Sc6BiP2Se3 (space group C2/m, #12) | r2SCAN meta-GGA | volume 21 Å^3/atom
Co47Ga16Sn (space group Fmm2, #42) | r2SCAN meta-GGA | volume 12 Å^3/atom
C3H4N2OS (space group P21/c) | r²SCAN+rVV10 | volume 10 Å^3/atom; vs measured: volume 10.45 Å³/atom (128 K, diffraction)
CeS2I2 (space group C2/m, #12) | r²SCAN+rVV10 | volume 35 Å^3/atom